Calculated properties

HSE06+D3 gives CO2 (space group Pnma) (at 1.5 GPa) a computed smallest direct gap of 8.589 eV and a direction-averaged hole mass m$_{h}$ (harmonic mean) of 3.408 m_0.

DFT-r2SCAN gives orthorhombic calcium zirconate a pressure coefficient dω/dp of the highest optical phonon of 4.7 cm-1/GPa, a γ$_{i}$ of the highest-frequency mode of 1.00, a lowest mode Grüneisen parameter γ$_{i}$, excluding modes below 50 cm-1 of 0.3 and an incompressibility of 163 GPa. Experiment gives CaZrO3 (Pnma) a bulk modulus of 154 GPa.

DFT-PBEsol gives cubic F$_{6}$HfMn (space group Fm$\bar{3}$m, #225) a lowest optical-branch frequency at the BZ center (negative for an imaginary mode) of 15.50 cm-1.

DFT-r2SCAN predicts that trigonal Au$_{2}$MgSrZn$_{2}$ (space group P$\bar{3}$m1, #164) has a resistivity ρ at 300 K of 11.3 μΩ·cm.

DFT-HSE06 predicts that tetragonal PdTiZr (space group P4/nmm, #129) (-1.6% biaxial strain in the (001) plane) has a lowest optical-branch frequency at the BZ center (negative for an imaginary mode) of 78.78 cm-1.

PBE0 predicts that the N$_\text{B}$-Va$_\text{B}$ associate in h-boron nitride has an ε(+1/0) − E$_{v}$ of 2.24 eV, an ε(0/−1) − E$_{v}$ of 3.70 eV and an ε(−1/−2) − E$_{v}$ of 4.29 eV.

DFT-PBEsol predicts that CaCuZn2 (space group R3m) has a c$_{13}$ of 20.15 GPa, a c$_{33}$ of 70.76 GPa, a c$_{44}$ of 15.36 GPa, a direction-averaged ω$_{p}$ of 6.587 eV, an intraband plasma frequency ω$_{p}$ (E ∥ ab) of 7.396 eV and a Drude plasma frequency for light polarized along c of 4.558 eV.

DFT-r2SCAN gives trigonal GaRh$_{3}$Sc$_{2}$ (space group P$\bar{3}$m1, #164) (remark: metallic, and in good metals electrons carry most of the heat) a bulk modulus divided by modulus of rigidity of 2.23, a compressional wave velocity of 5.65 km/s, a shear wave velocity of 3.00 km/s, an average sound velocity of 3.35 km/s, a Debye temperature (Θ$_{D}$) of 401 K and a minimum phonon thermal conductivity of 1.0 W/mK.

DFT-PBEsol gives trigonal silver aluminum sulfide (space group P3m1, #156) a lowest optical-branch frequency at the BZ center (negative for an imaginary mode) of 48.12 cm-1, an average electronic part of the relative permittivity of 8.033 and a n$_{avg}$ (long-wavelength limit, mean over directions) of 2.834. Experiment gives AgAlS2 (chalcopyrite, I-42d) a refractive index of 2.3.

r2SCAN+rVV10 predicts that cubic Rb₂KIrBr₆ (space group Fm3̄m, no. 225) has a volume of 33.2 Å^3/atom.

PBE0 gives the Mg$_\text{Si}$-F$_\text{i}$ associate in alpha-quartz silica (space group P3$_{2}$21, #154) (remark: Mg_Si–F_i(-3) may not be converged; Mg_Si–F_i can rearrange into a lower defect) an ε(−2/−3) − E$_{v}$ of 5.01 eV.

r2SCAN+U gives orthorhombic O$_{9}$V$_{4}$ (space group Pnma, #62) a volume of 11.6 Å^3/atom. When it is measured, the volume is 11.76 Å³/atom (diffraction).